DFT results

We ran DFT-PBEsol on Fe<sub>8</sub>B<sub>3</sub>C (P422, No. 89) and found that its transverse speed of sound in a polycrystal is 4.275 km/s and its elastic Debye temperature is 692.2 K.
We ran GW (G₀W₀@r²SCAN) on chalcopyrite LiInSe<sub>2</sub> (I-42d, No. 122) and found that its calculated band gap is 3.01 eV. Experimentally, LiInSe2 (Pna21) has a band gap of 2.83 eV (300 K, UV-vis-NIR transmission).
When electrons in the conduction band of Cu<sub>3</sub>PSe<sub>2</sub>S<sub>2</sub> (Pmn2<sub>1</sub>, No. 31) is calculated with r²SCAN + spin-orbit coupling (remark: The undoped crystal's own electrons and holes change the coefficient by 10 μV/K or more up to 10¹⁹ per cm³ at 900 K, and the second set's often at heavier doping and lower temperature too. Those values hang on the gap, and on giving electrons and holes the same relaxation time. r2SCAN usually makes a gap too narrow. HSE06 gives these bands a gap of 1.56 eV), the Seebeck coefficient at 600 K (doping 1e+18 per cm³) is -633 μV/K, the Seebeck coefficient at 600 K (doping 1e+19 per cm³) is -440 μV/K, the Seebeck coefficient at 600 K (doping 1e+20 per cm³) is -264 μV/K and the Seebeck coefficient at 600 K (doping 1e+21 per cm³) is -111 μV/K.
When Ga on Si's site next to interstitial H in zinc-blende SiGe (F-43m) (an ordered alloy) is calculated with DFT (r2SCAN), the binding energy (positive if they attract) (Ga_Si(-1) + H_i(+1) → Ga_Si–H_i(0)) is 0.74 eV and the binding energy (positive if they attract) (Ga_Si(-1) + H_i(-1) → Ga_Si–H_i(-2)) is -0.32 eV.
When Ba<sub>6</sub>SbAs<sub>2</sub>I<sub>3</sub> (C2/m, No. 12) is calculated with r²SCAN+rVV10, the energy above hull is 3 meV/atom, the cohesive energy is 3.94 eV/atom, the density is 4.80 g/cm³ and the formation energy with spin-orbit coupling is -1.718 eV/atom.
We ran hybrid DFT (HSE06) on Pa<sub>3</sub>Rh<sub>3</sub>Sb<sub>4</sub> (I-43d, No. 220) and found that its calculated least direct gap is 1.16 eV and its calculated band gap with spin-orbit coupling is 0.82 eV.
We ran DFT (r2SCAN) on BaAl<sub>4</sub>Sb<sub>2</sub>O<sub>12</sub> (I4/m, No. 87) and found that its specific heat at 300 K is 0.484 J/(g K).
When ordered LaPd<sub>2</sub>As<sub>0.5</sub>P<sub>1.5</sub> (P-4m2, No. 115) is calculated with DFT (r2SCAN), the interband ε2 (0.5 eV) is 60, the interband ε2 (0.75 eV) is 47, the interband ε2 (1 eV) is 33, the interband ε2 (1.25 eV) is 17, the interband ε2 (1.5 eV) is 13 and the interband ε2 (2 eV) is 11.
We ran DFT (r2SCAN) on Y<sub>3</sub>PtSn<sub>2</sub> (Pnma, No. 62) and found that its mean Bader basin volume (Y) is 17.9 Å³, its mean Bader basin volume (Pt) is 29.5 Å³ and its mean Bader basin volume (Sn) is 37.5 Å³.
When HfH<sub>2</sub>S (R3m, No. 160) is calculated with hybrid DFT (HSE06), the calculated least direct gap is 1.18 eV, the calculated band gap with spin-orbit coupling is 1.00 eV and the calculated least direct gap with spin-orbit coupling is 1.05 eV.
We ran DFT (r2SCAN) on Mg2SiO4 (Cmc21) (at 600 K) and found that its lattice thermal conductivity (a) is 7.5 W/(m K), its lattice thermal conductivity (b) is 3.9 W/(m K) and its lattice thermal conductivity (c) is 4.8 W/(m K).
When K2GeI2Cl2 (I4/mmm) is calculated with r²SCAN+rVV10, the electrons per atom (filled shells, K 3p) is 6.0, the band centre from the valence band top (filled shells, K 3p) is -13.88 eV, the electrons per atom (filled shells, Ge 4s) is 1.9, the band centre from the valence band top (filled shells, Ge 4s) is -6.82 eV, the electrons per atom (filled shells, Ge 4p) is 1.7 and the electrons per atom (filled shells, I 5p) is 5.5.